Q: What does r2SCAN+rVV10 give for CaMg2Bi2 (P-3m1) (at 300 K)?
A: The median mean free path of heat-carrying phonons is 63 nm, the thermal-conductivity-weighted median phonon group velocity is 1.7 km s⁻¹ and the median τ_ph (heat carriers) is 38 ps.

Task: estimate the r2SCAN+rVV10 result for ordered Sr0.5Ca0.5Se (P4/mmm).
Answer: electric field gradient V_zz at Sr 0.039 ×10²¹ V/m², Sr-site field-gradient asymmetry parameter 0.00, Sr quadrupolar coupling constant C_Q (absolute value) 0.287 MHz, highest nuclear quadrupole resonance frequency of strontium 0.048 MHz, electric field gradient V_zz at Ca -0.059 ×10²¹ V/m² and Ca-site field-gradient asymmetry parameter 0.00

Q: What does r2SCAN+rVV10 give for TlAgScCl6 (C2)?
A: The average volume of thallium atoms by Bader partitioning is 31.1 Å3, the average volume of silver atoms by Bader partitioning is 17.1 Å3, the average volume of scandium atoms by Bader partitioning is 9.7 Å3 and the average volume of chlorine atoms by Bader partitioning is 31.6 Å3.

Q: What does r2SCAN+SOC give for Sc2Co2Ni15 (R-3m)?
A: The m_orb(Co) for M ∥ c is 0.072 μB and the μ_orb of Co (spins ∥ a) is 0.075 μB.

Experimentally, unstrained ZnS (6H, P63mc) has a band gap of 3.84 eV.
Task: estimate the HSE06 result for 6H-ZnS (P63mc) (+2% biaxial strain in the (10-10) plane, other dimensions held).
Answer: calculated direct band gap 3.079 eV, E_strain 7.331 meV atom⁻¹ and average in-plane stress (tensile positive) 3.304 GPa

Q: What does r2SCAN+U+rVV10 give for Rb2MoI2Br4 (C2/m)?
A: The m* of holes at 2° from the normal to (100) is 0.79 m0, the hole effective mass m_h* at 2° from [001] is 3.2 m0 and the m*_h,b is 3.3 m0.

Experiment gives C16H11ClO (P1) a volume of 10.22 Å³/atom (100 K, diffraction).
Q: What does PET-OMat-S+D3(BJ) (machine-learned potential) give for C16H11ClO (P1)?
A: The mean atomic volume is 9.9 Å3/atom.

Q: What does r2SCAN+SOC give for electrons in ordered YAgTe1.5Se0.5 (Cm) (remark: The undoped crystal's own electrons and holes change the coefficient by 10 μV/K or more up to 10¹⁸ per cm³ at 900 K, and the second set's often at heavier doping and lower temperature too. Those values hang on the gap, and on giving electrons and holes the same relaxation time. r2SCAN usually makes a gap too narrow. HSE06 gives these bands a gap of 1.23 eV)?
A: The largest ratio of power factor to scattering time at 300 K is 6.2 ×10¹⁰ W/(m K² s), the largest ratio of power factor to scattering time at 600 K is 21 ×10¹⁰ W/(m K² s) and the largest ratio of power factor to scattering time at 900 K is 42 ×10¹⁰ W/(m K² s).